Computed values

When a film of orthorhombic Cu2SnTe3(101) on trigonal Rb2PtC2(10-10) is calculated with r2SCAN+rVV10 with HSE06 band edges (remark: this method failed a lab check: a barrier's change between two metals on one substrate), the n-type barrier height is 1.35 eV and the p-type barrier height is 0.14 eV. We ran r2SCAN on Sc3Ru3GeP2 (P-62m) and found that its mean atomic volume is 15.4 A^3/atom. When sodium lead zinc fluoride (Na2PbZnF8) (Cmmm) is calculated with r2SCAN, the V_zz(Zn) is -12.7 ×10²¹ V/m², the asymmetry parameter of the electric field gradient at Zn is 0.38, the abs(C_Q) for Zn is 37.5 MHz and the frequency of the uppermost Zn NQR line is 10.9 MHz. We ran r2SCAN+rVV10 on B1 PbTe and found that its mean atomic volume is 34.2 A^3/atom. In the lab, it shows a volume of 29.18 Å³/atom (diffraction). When AlCo on top of HfO2 is calculated with r2SCAN (remark: a learned potential made the glass; this method failed a lab check: effective work function on HfO₂), the eWF is 3.748 eV. We ran r2SCAN with HSE06 band edges on crystalline Re3W on top of ZrO2 (remark: a learned potential made the glass; doubtful) and found that its p-type barrier height is 3.735 eV. We ran r2SCAN on intermetallic Zr2TiZn6 (P6/mmm) and found that its electronic DOS at the Fermi energy is 0.68 per eV per atom. When MgSiAsP (001) (Cc) (top layer a half layer of MgSi, then AsP) is calculated with r2SCAN, the averaged surface energy E_surf is 1.06 J/m^2, the height of occupied surface states above the valence-band maximum (VBM) is 0.20 eV, the unoccupied surface-state depth (E_c − E_ss) is 0.30 eV and the average isotropic surface stress (positive = tensile) is 1.2 N/m. When Cu2HgSiSeTe3 (Cm) (-1.2% uniaxial strain along [100]) is calculated with r2SCAN, the lowest zone-center optical phonon frequency (negative if imaginary) is 33.01 1/cm. When magnesium manganese gallium oxide (MgMn2GaO6) (P1) (at 300 K) is calculated with r2SCAN+U, the phonon frequency at 50% of cumulative κ_lat (grain size 100 nm) is 112 1/cm and the phonon frequency at 90% of cumulative κ_lat (grain size 100 nm) is 269 1/cm. When nickel gallium selenide (Ni2Ga2Se5) (P-3m1) is calculated with BEEF-vdW, the mean atomic volume is 22.2 A^3/atom. When Cr2PtN (Pmmn) is calculated with r2SCAN, the net magnetization is 0.00 μ_B/atom. When CaFe4P12 (Im-3) is calculated with r2SCAN, the mean atomic volume is 13.9 A^3/atom. We ran TASK on V (Im-3m) (+1.5% uniaxial strain along [111]) and found that its average electron speed at the Fermi level is 4.287 10⁵ m/s, its direction-averaged Drude plasma frequency is 8.358 eV, its ħω_p,ab is 8.309 eV, its Drude plasma energy ħω_p along the c axis is 8.457 eV, its mean ρ_0 × λ over crystal directions is 3.538 10⁻¹⁶ Ω m² and its in-plane ρ_0 × λ (⊥ c) is 3.604 10⁻¹⁶ Ω m². In experiments on unstrained V (Im-3m), the plasma energy is 5.2 eV and the plasma energy is 4.92 eV (from infrared Drude fit, optical). We ran r2SCAN on Tb(OH)2Cl (P2_1/m) and found that its ΔH_f is -2.32 eV atom⁻¹. We ran r2SCAN on silver indium selenide (AgInSe2) (R-3m) and found that its calculated energy gap is 0.00 eV. When AgInSe2 (I-42d) is measured, the band gap is 1.2 eV (powder, optical band gap). When Ir2FeAl (P4/mmm) is calculated with r2SCAN, the mean ε2 over 800–2500 nm (interband only, no Drude term) is 28. We ran r2SCAN+rVV10 on aubertite (CuAl(SO4)2Cl·14H2O) and found that its stiffness coefficient c44 is 13.2 GPa, its stiffness coefficient c55 is 7.5 GPa, its stiffness coefficient c66 is 14.0 GPa, its stiffness coefficient c14 is 0.3 GPa, its stiffness coefficient c15 is 0.4 GPa and its stiffness coefficient c16 is 0.3 GPa. When intermetallic V6IrPd (Pm-3) is calculated with r2SCAN, the intraband plasma frequency is 3.13 eV, the √⟨v_F²⟩ is 2.11 ×10⁵ m/s and the ρ_0 × λ is 12.3 ×10⁻¹⁶ Ω m². When H (P6_3/mmc) (at 4 GPa) is calculated with r2SCAN+D3(BJ) (remark: without LO-TO splitting), the highest Γ-point phonon frequency is 4491 1/cm. When W3MoS4O4 (Pm) (-3% uniaxial strain along [100]) is calculated with BEEF-vdW, the calculated E_g^dir is 1.490 eV. When β-W-type Nb3In (211) is calculated with r2SCAN, the surface energy per unit area is 1.92 J/m^2. We ran r2SCAN on intermetallic TaNi6Zn5 (Cmmm) and found that its density of states at the Fermi level with spin-orbit coupling is 0.39 per eV per atom and its cohesive energy including spin-orbit coupling is 3.76 eV atom⁻¹. We ran HSEsol on ordered TlBr0.8I0.2 (110) (C2/m) (8.9 Å film) and found that its surface IP is 6.00 eV.